formula, symmetry, system, theory, remark, result, lab value
InCuSiS4, I-4, "point defect In(Si), in the growth that favours it most", r2SCAN with HSE06 band edges, further charges may be stable, defect formation energy at mid-gap 0.60 eV, -
RuN4, P-1, -, RPA@PBEsol, doubtful: it includes the strain energy of another functional's geometry, formation enthalpy 0.82 eV atom⁻¹, -
post-perovskite MgGeO3, Cmcm, -, evGW@r2SCAN, -, theoretical maximum gap around the Fermi energy 6.020 eV; theoretical highest occupied to lowest unoccupied eigenvalue gap 6.020 eV, "MgGeO3 (Pbca): optical gap = 5.68 eV (polycrystal, 295 K, diffuse reflectance)"
Al2CS, P-4m2, "point defect C(Al), in the growth that favours it most", r2SCAN with HSE06 band edges, -, charge-state +1 formation energy (E_F at the VB maximum) 2.13 eV; charge-state 0 formation energy (E_F at the VB maximum) 3.27 eV, -
CaLuAlO4, Pnma, random alloy, HSE06 hybrid DFT, -, bandgap calculated with spin–orbit coupling (SOC) 5.48 eV; theoretical bowing constant of the band gap 1.52 eV; E_g bowing b including spin-orbit effects 1.86 eV, -
2H-tungsten(IV) telluride, P63/mmc, -, r2SCAN+rVV10 shifted to the HSE06 gap, -, theoretical absorption onset relative to the band gap 0.12 eV; direct absorption onset at α = 10 μm⁻¹ 1.61 eV; direct-transition absorption coefficient α(589 nm) 22 per μm; ideal solar conversion efficiency of a 0.5 micron thick PV cell without phonon-assisted absorption 29.5 %, -
Nb2Li8O9, P-1, point defect O(i), r2SCAN with HSE06 band edges, -, "E_ZPL (electron capture, initial charge -1) 2.47 eV; relaxation energy E_rel (electron capture, initial charge -1) 1.44 eV; emission peak energy for radiative electron capture in charge state -1 1.03 eV; emission linewidth at 300 K for electron capture by the -1 charge state 0.77 eV", -
platinum, P63/mmc, -, r2SCAN meta-GGA, -, Pt 5d PDOS at E_F (states/eV/Pt atom) 1.67, -
La3CdAlS7, P63, "neutral Cd interstitial, 24-atom cell, from the pure elements", r2SCAN meta-GGA, -, ΔE_f 2.88 eV, -
AgCuSr2N, P4/mmm, -, r2SCAN meta-GGA, -, average Bader volume of Sr 19.5 Å³; average Bader volume of Cu 19.2 Å³; average Bader volume of Ag 34.8 Å³; average Bader volume of N 15.8 Å³, -
IrTl2F6, P-3m1, -, r2SCAN meta-GGA, -, magnetic moment 0.00 μ_B/atom, -
GaNa3As2, Ibam, -, r2SCAN+rVV10, -, electron effective mass m_n* (density of states) 0.91 m₀; effective density of states for electrons at T = 300 K 2.2e+19 cm⁻³; energy of the next conduction band above the lowest one 0.59 eV; m_h 1.2 m₀; hole density-of-states effective mass 2.8 m₀; VB effective density of states at 300 K 1.2e+20 cm⁻³, -
Sn3S5Se, R3, -, rVV10, -, theoretical E_gap 0.81 eV, -
fcc plutonium, -, -, r2SCAN meta-GGA, -, imaginary dielectric function ε_2 (interband only) at 3 eV 23; imaginary dielectric function ε_2 (interband only) at 5 eV 9.2, -
stannous monofluorophosphate(121) surface, P21/c, "outermost layer 2 O, subsurface O", r2SCAN+rVV10, -, E_CBM − E_SS (lowest unoccupied surface state) 0.41 eV; mean of the two principal surface stresses (tension positive) 0.0 N/m, -
In2Ti3ZrN2, P3m1, -, r2SCAN meta-GGA, -, elastic tensor component C11 279 GPa; elastic tensor component C12 88.2 GPa; elastic tensor component C13 81.0 GPa; elastic tensor component C33 275 GPa; elastic tensor component C44 97.9 GPa; elastic tensor component C14 -3.3 GPa, -
SrGeBi, Cmcm, -, r2SCAN+rVV10, -, zz component of the Sr electric-field-gradient tensor in its principal axis system -1.13 ×10²¹ V/m²; Sr-site field-gradient asymmetry parameter 0.69; absolute value of the nuclear quadrupole coupling constant of strontium 8.34 MHz; highest NQR transition frequency for Sr 1.34 MHz; zz component of the Ge electric-field-gradient tensor in its principal axis system -11.1 ×10²¹ V/m²; Ge-site field-gradient asymmetry parameter 0.73, -
Zn2Cu3Ca, P6/mmm, -, r2SCAN meta-GGA, -, "ħω_p 6.91 eV; v_F,rms 9.02 ×10⁵ m/s; bulk resistivity × electron mean free path 9.84 ×10⁻¹⁶ Ω m²; lowest plasma frequency ω_p 5.95 eV; largest principal plasma frequency 8.50 eV; resistivity × MFP along the best axis 6.90 ×10⁻¹⁶ Ω m²", -
clinopyroxene zinc metasilicate, C2/c, point defect Al(Si), HSE06 hybrid DFT, further charges may be stable, (+1/0) donor level above the valence band 0.44 eV; (+1/0) donor level below the conduction band 5.10 eV; (0/-1) acceptor level above the valence band 1.05 eV; (0/-1) acceptor level below the conduction band 4.50 eV, -
Cs2Co2PtSe4, Fmmm, -, r2SCAN meta-GGA, -, Neel temperature 30 K; T_MF 132 K; paramagnetic Curie–Weiss temperature -128 K, -
ZnPt6Rh, P4/mmm, -, r2SCAN + SOC, -, theoretical limit of the magnetic energy product (BH)_max 11 kJ/m³; spin magnetization μ₀M 0.24 T, -
"F-43m GaN(110) on I4/mmm Rb2CaH4(001), fit 2", -, -, r2SCAN+rVV10 with HSE06 band edges, -, valence band discontinuity ΔE_v (positive if higher in the film) 1.61 eV; conduction band discontinuity ΔE_c (positive if higher in the film) 0.191 eV, -
SnPt2Pd4, C2/m, -, r2SCAN meta-GGA, -, average Pd Bader charge -0.12 e; average Pt Bader charge -0.26 e; average Sn Bader charge 0.98 e, -
lithium aluminum disulfide, I-42d, -, AFQMC, -, atomization energy per atom 4.343 eV atom⁻¹, -
Co3Na5F14, P21/c, -, r2SCAN+U, -, elastic tensor component C44 28.7 GPa; elastic tensor component C55 23.1 GPa; elastic tensor component C66 23.3 GPa; elastic tensor component C15 -3.4 GPa; elastic tensor component C25 -5.9 GPa; elastic tensor component C35 -3.7 GPa, -
Zn4Ni2Y, P42/mnm, -, r2SCAN meta-GGA, -, "ħω_p 4.83 eV; v_F,rms 5.68 ×10⁵ m/s; bulk resistivity × electron mean free path 12.7 ×10⁻¹⁶ Ω m²; lowest plasma frequency ω_p 4.36 eV; largest principal plasma frequency 5.67 eV; resistivity × MFP along the best axis 9.91 ×10⁻¹⁶ Ω m²", -
non-crystalline As0.28Ge0.28Te0.23Se0.21, -, -, r2SCAN+rVV10, a learned potential made the glass; this method failed its lab check; its conductivities tend to be low, AF thermal conductivity at 300 K 0.150 W/mK; thermal diffusivity coefficient at 300 K 0.111 mm²/s, -
ZrCsBS4, P21/m, -, r2SCAN meta-GGA, -, zz component of the Cs electric-field-gradient tensor in its principal axis system 7.83 ×10²¹ V/m²; Cs-site field-gradient asymmetry parameter 0.36; absolute value of the nuclear quadrupole coupling constant of cesium 0.649 MHz; highest NQR transition frequency for Cs 0.137 MHz; zz component of the Zr electric-field-gradient tensor in its principal axis system -9.22 ×10²¹ V/m²; Zr-site field-gradient asymmetry parameter 0.67, -
Sr4SeS2Te, Pmmm, -, DFT (PBEsol), -, bulk modulus 45 GPa, -
Bi3Ba4TeO12, R-3, -, r2SCAN+rVV10, -, average volume per atom 16.4 Å^3/atom, -
PtPdRhTi, Pmmm, -, r2SCAN meta-GGA, -, G 113 GPa; E-modulus 292 GPa; transverse contraction ratio 0.29; crystal density 12.9 g/cc; bulk modulus 237 GPa; elastic anisotropy (universal index) 0.37, -
YMgZr2Ir4, R-3m, -, r2SCAN meta-GGA, -, DOS at the Fermi level (SOC included) 0.51 per eV per atom; atomization energy per atom with SOC 6.10 eV atom⁻¹, -